Computed values

Compound & Space group & System & Theory & V/N [A^3/atom] & measured \\
\hline
Ti$_{2}$Cd & No. 139 & -0.8% (001) biaxial strain & PBEsol & 17.5 & unstrained Ti2Cd (I4/mmm): volume = 18.36 Å³/atom (diffraction) \\